Simulation summary

We ran HSE06 on RuMgSbO$_{6}$ (P4$_{2}$nm) and found that its calculated E$_{g}$^dir is 1.90 eV. We ran r2SCAN+rVV10 on UYRb$_{2}$S$_{4}$ (P2/m) and found that its energy above the ground-state hull is 4 meV atom⁻¹, its E$_{coh}$ is 5.00 eV atom⁻¹, its calculated density is 4.68 g/cc and its formation energy with SOC is -1.952 eV atom⁻¹. When AgAu4In (C2/m) is calculated with r2SCAN, the density of states at the Fermi level with spin-orbit coupling is 0.30 per eV per atom. When Ag$_{2}$Ba$_{2}$Se$_{3}$ (C2/m) is calculated with r2SCAN+rVV10, the single-crystal elastic constant C44 is 14.5 GPa, the single-crystal elastic constant C55 is 25.5 GPa, the single-crystal elastic constant C66 is 19.0 GPa, the single-crystal elastic constant C15 is -2.6 GPa, the single-crystal elastic constant C25 is 5.9 GPa and the single-crystal elastic constant C35 is -0.1 GPa. When CoLuO$_{2}$ (R-3m) is calculated with HSE06, the calculated energy gap is 1.96 eV. We ran r2SCAN on soluble anhydrite (CaSO$_{4}$) (P6$_{4}$22) (temp. 300 K) and found that its lattice thermal conductivity (k$_{L}$) is 2.6 W/m·K, its isotopically pure lattice thermal conductivity is 2.6 W/m·K, its lattice thermal conductivity at a grain size of 100 nm is 2.1 W/m·K, its lattice heat diffusivity is 1.4 mm²/s and its ρc_v is 1.85 MJ/(m³ K). Experimentally, CaSO4 (anhydrite, Cmcm) has a thermal conductivity of 4.76 W/(m K) (polycrystal, 298 K, mineral aggregate, average over orientations). When Th(BH4)3 (Fm-3c) is calculated with r2SCAN, the density of states at the Fermi level with spin-orbit coupling is 0.25 per eV per atom. We ran HSE06 on SiO$_{2}$ (I-42d) (+1% axial strain in the [110] direction) and found that its calculated E$_{g}$ (direct) is 7.545 eV. When unstrained SiO2 (P42/mnm) is measured, the optical gap is 8.75 eV (single crystal, 290 K, optical absorption threshold). We ran r2SCAN on GaZn$_{4}$Cu$_{3}$ (Pmma) and found that its closest Cu–Zn contact distance is 2.59 Å, its closest Zn–Zn contact distance is 2.59 Å and its closest Cu–Ga contact distance is 2.61 Å. When KCaNb2O6F (Imma) is calculated with r2SCAN shifted to the HSE06 gap, the RI at 589 nm (along a) is 2.13, the refractive index at 589 nm for light polarized along b is 2.18 and the RI at 589 nm (along c) is 2.15. When Sr$_{4}$As$_{2}$O (P2$_{1}$/m) is calculated with r2SCAN+rVV10, the energy above the ground-state hull is 124 meV atom⁻¹, the E$_{coh}$ is 4.15 eV atom⁻¹ and the calculated density is 4.16 g/cc. We ran r2SCAN on AlZn$_{2}$Hf$_{3}$ (P4/mmm) and found that its interband part of Im ε(ω) at a photon energy of 3 eV is 15 and its interband part of Im ε(ω) at a photon energy of 5 eV is 8.7. We ran PBEsol on a two-dimensional crystal of MoWS$_{3}$Te (biaxial strain ε$_{∥}$ = +0.8%) (remark: doubtful) and found that its E$_{vac}$ − E$_{CBM}$ is 4.53 eV. We ran r2SCAN on Ag$_{2}$Ca$_{5}$Si$_{2}$ (Cmce) and found that its Ca 3d PDOS at E$_{F}$ (states/eV/Ca atom) is 0.46, its Ag 4d PDOS at E$_{F}$ (states/eV/Ag atom) is 0.015 and its Si 3p PDOS at E$_{F}$ (states/eV/Si atom) is 0.33. We ran r2SCAN+D3(BJ) on C$_{3}$H$_{4}$I$_{2}$O$_{2}$ (P2$_{1}$/c) (P = 1.5 GPa) (remark: doubtful) and found that its m$_{e}$* is 5.09 m0. We ran r2SCAN on wurtzite BeO (P6$_{3}$mc) (+1% biaxial strain parallel to (10-10)) (remark: without LO-TO splitting) and found that its highest Γ-point phonon frequency is 887 cm⁻¹. In experiments on unstrained BeO (bromellite, P63mc), the highest zone-centre phonon is 1097 cm⁻¹ (Raman). When HfSiO4 (I41/amd) is calculated with r2SCAN, the α$_{a}$ (300 K) is 2.1 ppm/°C, the axial thermal expansivity (1/b)(db/dT) at 300 K is 2.1 ppm/°C and the linear thermal expansion coefficient along the c axis at 300 K is 4.3 ppm/°C. When it is measured, the linear thermal expansion coefficient is 3.1 10⁻⁶/K (in the basal plane, 293 to 1293 K) and the linear thermal expansion coefficient is 4.9 10⁻⁶/K (along c, 293 to 793 K, quoted from Bayer). We ran r2SCAN on AlTi$_{6}$Sb (Amm2) and found that its formation energy per atom is -0.35 eV atom⁻¹. We ran PET-OMAD-S+D3(BJ) (machine-learned potential) on RhTiAs (F-43m) and found that its wavenumber of the lowest-lying optical phonon at the Brillouin zone centre (negative if imaginary) is 225.9 cm⁻¹. We ran PET-OMAD-S (machine-learned potential) on HgCu$_{2}$SiSSe$_{3}$ (Cm) and found that its wavenumber of the lowest-lying optical phonon at the Brillouin zone centre (negative if imaginary) is 32.94 cm⁻¹. When Rh$_{6}$Ni$_{5}$V (Immm) is calculated with r2SCAN, the plasma frequency ω$_{p}$ is 4.33 eV, the rms electron group velocity at E$_{F}$ is 3.05 ×10⁵ m/s, the ρλ is 9.09 ×10⁻¹⁶ Ω m², the lowest Drude plasma frequency is 4.30 eV, the ω$_{p}$,max is 4.36 eV and the figure of merit ρλ along the optimal transport axis is 8.63 ×10⁻¹⁶ Ω m². We ran r2SCAN+rVV10 on Au$_{4}$KRbP$_{2}$ (I-4m2) and found that its formation energy per atom is -0.35 eV atom⁻¹. We ran r2SCAN+SOC on MoPt2-type Pt$_{2}$W and found that its average volume per atom is 15.1 Å³/atom. We ran r2SCAN on Mg$_{11}$Cu$_{2}$O$_{13}$ (C2/m) (temp. 300 K) and found that its lattice thermal conductivity (k$_{L}$) is 15 W/m·K, its isotopically pure lattice thermal conductivity is 16 W/m·K, its lattice thermal conductivity at a grain size of 100 nm is 9.5 W/m·K, its lattice heat diffusivity is 4.6 mm²/s, its ρc_v is 3.34 MJ/(m³ K) and its heat-capacity-weighted anharmonic phonon linewidth as a percentage of frequency is 1.2. We ran r2SCAN+U on Co$_{7}$O$_{12}$As$_{2}$ (Imma) and found that its average volume per atom is 10.7 Å³/atom. When WInN$_{3}$ (Pnma) is calculated with r2SCAN, the total magnetic moment per atom is 0.00 Bohr magnetons per atom. We ran r2SCAN+rVV10 on ordered Mg$_{0.5}$Hg$_{0.5}$Se (P-4m2) and found that its average volume per atom is 27.4 Å³/atom. When Zn$_{3}$Se$_{2}$S (Cc) is calculated with HSE06, the calculated E$_{g}$^dir is 2.68 eV. We ran r2SCAN+rVV10 on orthorhombic Ag$_{2}$SO$_{4}$ (001)/hexagonal WSe$_{2}$ (0001) and found that its W$_{sep}$ is 0.445 J m⁻², its shortest interatomic distance across the interface is 3.03 Å and its potential step due to the interface dipole is 0.795 eV. When PtFeMo$_{2}$ (P4/mmm) is calculated with r2SCAN, the EFG asymmetry parameter η at the Mo site is 0.00, the zz component of the Fe electric-field-gradient tensor in its principal axis system is -2.27 ×10²¹ V/m² and the EFG asymmetry parameter η at the Fe site is 0.00. When SrAg2Se2 (P-3m1) is calculated with SevenNet-0 (machine-learned potential), the wavenumber of the lowest-lying optical phonon at the Brillouin zone centre (negative if imaginary) is 48.58 cm⁻¹. When Zn$_{3}$Be$_{2}$S$_{4}$Te (R3m) is calculated with PET-OMAD-S (machine-learned potential), the wavenumber of the lowest-lying optical phonon at the Brillouin zone centre (negative if imaginary) is 47.47 cm⁻¹.